DFT results

CaY₂Al₆ (space group P6/mmm, #191) by r²SCAN => shear modulus G 58.4 GPa, E-modulus 136 GPa, Poisson ratio 0.17, ρ 3.27 g/cm^3, bulk modulus 64.4 GPa, universal anisotropy 0.82
Ta₄Ti₃ (space group P6/mmm, #191) by PET-MAD-S 1.6 (machine-learned potential) (remark: doubtful: the cell is unstable against strain in DFT) => shear modulus (VRH average) 25.36 GPa, modulus of elasticity (Hill average) 71.70 GPa, C11 205.9 GPa, C12 93.46 GPa, C13 95.85 GPa, C33 279.7 GPa
zinc-blende HgSe (space group F4̄3m, #216) by GGA-PBEsol => polycrystalline shear modulus G 14.4 GPa, E (polycrystalline average) 39.6 GPa, Poisson's ratio of a randomly oriented polycrystal 0.372, C11 61.4 GPa, C12 46.5 GPa, C13 46.5 GPa [lab value: shear modulus = 14.8 GPa (isotropic average of measured elastic constants), Poisson's ratio = 0.361 (isotropic average of measured elastic constants), C11 = 61 GPa (300 K), C12 = 43.1 GPa (at 300 K, by pulse-echo sound-velocity measurements)]
Ca₂MnIr₂ (space group C2/c, #15) by r²SCAN => magnitude of the Mn quadrupole coupling constant 50.5 MHz, highest nuclear quadrupole resonance frequency of manganese 14.7 MHz
Pt₁₀PbGe (space group P1̄, #2) by GGA-PBEsol => lowest optical phonon frequency at Γ (imaginary shown as negative) 46.35 cm-1
LiVSi₂O₆ (space group P2₁/c, #14) by r2SCAN+U => shear modulus G 75.5 GPa, E-modulus 182 GPa, Poisson ratio 0.21, ρ 3.38 g/cm^3, bulk modulus 99.6 GPa, universal anisotropy 0.45
Mn₂Fe(CN)₆ (space group P3̄1m, #162) by r²SCAN => splitting between the top valence band and the next same-spin band 0.00 eV
ordered Ta₀.₅Nb₀.₅ (space group P4/nmm, #129) by r2SCAN+SOC => calculated E_gap 0.0 eV
CaRhAl4Si2 (space group P4/mmm) by r²SCAN => EFG V_zz (Al) 2.33 ×10²¹ V/m², η_Q(Al) 0.92, magnitude of the Al quadrupole coupling constant 8.27 MHz, highest nuclear quadrupole resonance frequency of aluminum 2.22 MHz, EFG V_zz (Si) 1.24 ×10²¹ V/m², η_Q(Si) 0.00
Sr6NiRu2O12 (space group C2/m) by r2SCAN+U => rms atomic displacement of strontium per Cartesian direction at 298 K 0.081 angstrom, rms atomic displacement of nickel per Cartesian direction at 298 K 0.063 angstrom, rms atomic displacement of ruthenium per Cartesian direction at 298 K 0.055 angstrom, rms atomic displacement of oxygen per Cartesian direction at 298 K 0.091 angstrom
C₁₈H₂₄N₄O₈S₂ (space group P1̄, #2) by r2SCAN+rVV10 shifted to the HSE06 gap => refractive index extrapolated to infinite wavelength 1.73, high-frequency dielectric constant 2.98, real part of the complex refractive index at 589 nm 1.77, optical birefringence (λ → ∞) 0.327, birefringence (λ = 589 nm) 0.376, Abbe number V_d 21
Bi₂Te₃ (space group C2/m, #12) by GW (G0W0@r2SCAN) => calculated minimum direct band gap 0.69 eV, QP weight at the VBM 0.73, Z_CBM 0.77 [lab value: Bi2Te3 (R-3m): smallest direct gap = 0.18 eV]
Sc₂MoB₆ (space group P6/mmm, #191) by PBEsol+DMFT => long-time d-shell moment in the paramagnet (maximum over sites) 0.170 μ_B, instantaneous d-shell moment (maximum over sites) 1.732 μ_B, quasiparticle mass enhancement factor m*/m_b 1.108
La2C2Bi (space group C2/c) by r²SCAN => average interband ε₂ between 800 and 2500 nm 9.0
WMo₂O₆ (space group P4₂/mnm, #136) by r2SCAN+U shifted to the HSE06 gap => calculated onset energy in excess of the band gap E_g 0.47 eV, optical absorption edge at 10 μm⁻¹ (direct transitions only) 2.02 eV, direct absorption coefficient at 589 nm 21 per μm, photovoltaic efficiency limit of a 0.5 μm film from direct optical transitions 19.5 %
R3m MoS2(0001) on F-43m AlAs(110) by r2SCAN+rVV10 => work of separation 0.25 J/m^2, minimum atom–atom distance between film and substrate 3.44 angstrom, interface dipole barrier 0.14 eV
WAlO₄ (space group Cmmm, #65), under biaxial strain of +0.75% in the (001) plane by r²SCAN => atomic volume 10 A^3/atom [lab value: unstrained WAlO4 (C2/m): volume = 9.78 Å³/atom (diffraction)]
Sm₃BeCrS₇ (space group P6₃, #173) by r²SCAN (remark: without LO-TO splitting) => highest Γ-point phonon frequency 535 cm-1
SrPd2AlSn (space group P4/nmm) by r²SCAN => ΔH_f -0.7 eV/atom
SrBiO₂F (space group P2₁/m, #11) by r2SCAN shifted to the HSE06 gap => optical absorption edge at 1 μm⁻¹ (direct transitions only) 4.26 eV, calculated onset energy in excess of the band gap E_g 0.50 eV, optical absorption edge at 10 μm⁻¹ (direct transitions only) 4.30 eV, direct absorption coefficient at 589 nm 0.00 per μm, photovoltaic efficiency limit of a 0.5 μm film from direct optical transitions 0.0 %
Bi₂CuScS₅ (space group Cmc2₁, #36), mobile holes (h⁺) by r2SCAN+SOC (remark: The undoped crystal's own electrons and holes change the coefficient by 10 μV/K or more up to 10¹⁸ per cm³ at 600 K and up to 10¹⁹ at 900 K, and the second set's often at heavier doping and lower temperature too. Those values, of which some even have their sign reversed, hang on the gap, and on giving electrons and holes the same relaxation time. r2SCAN usually makes a gap too narrow) => maximum S²σ/τ at room temperature 7.0 ×10¹⁰ W/(m K² s), maximum S²σ/τ at 600 K 13 ×10¹⁰ W/(m K² s), maximum S²σ/τ at 900 K 22 ×10¹⁰ W/(m K² s)
NaCu₂VSe₄ (space group P4̄2m, #111) by PBE0 => calculated direct band gap 2.607 eV
Ta₅In (space group Cmmm, #65) by r²SCAN => partial DOS of Ta 5d states at E_F per eV and Ta atom 0.87, partial DOS of In 5s states at E_F per eV and In atom 0.020, partial DOS of In 5p states at E_F per eV and In atom 0.20
AlN (space group F-43m), -2% uniaxial strain along [110] by r²SCAN => strain-induced change in total energy 4.642 meV atom⁻¹, σ_uniaxial (tensile > 0) -7.231 GPa
ScMg₂Zn₃ (space group P3̄m1, #164) by r²SCAN => Re(ε) at 633 nm -8.3, ε_2 at 633 nm 18
Sc₄ZrAg (space group P4/mmm, #123), under biaxial strain of +1.6% in the (001) plane by MACE-MPA-0 (machine-learned potential) => atomic volume 23 A^3/atom
C₂₀H₂₆O₁₆Zn₂ (space group P1̄, #2), negative charge carriers (e⁻) by HSE06+SOC => thermoelectric power at room temperature and a carrier density of 1e+18 cm⁻³ -652 μV K⁻¹, thermoelectric power at room temperature and a carrier density of 1e+19 cm⁻³ -454 μV K⁻¹, thermoelectric power at room temperature and a carrier density of 1e+20 cm⁻³ -258 μV K⁻¹, thermoelectric power at room temperature and a carrier density of 1e+21 cm⁻³ -67 μV K⁻¹
La6RuIr2Pd (space group R3) by r²SCAN => ε″ (interband, 3 eV) 15, ε″ (interband, 5 eV) 7.0
Pnma CoB(001) on P41212 SiO2(001) by r2SCAN+rVV10 => minimum atom–atom distance between film and substrate 1.39 angstrom
LaAg10Al2 (space group Fmmm) by r²SCAN => unscreened Drude plasma energy 4.44 eV, smallest principal value of unscreened ħω_p 3.91 eV, lowest volume plasmon energy E_p 8.17 eV, −ε′/ε″ (633 nm) 1.1, solar absorptivity of the opaque material 26 %, visible light transmittance of a 10 nm film 32 %
BaLuYSn₂Se (space group Amm2, #38) by r2SCAN+rVV10 => atomic volume 29 A^3/atom
ScAlCO(011̄2) [R3̄m] grown on NaH(100) [Fm3̄m] by r2SCAN+rVV10 with HSE06 band edges => VBM of the film relative to the substrate 2.38 eV, CBM of the film relative to the substrate -1.35 eV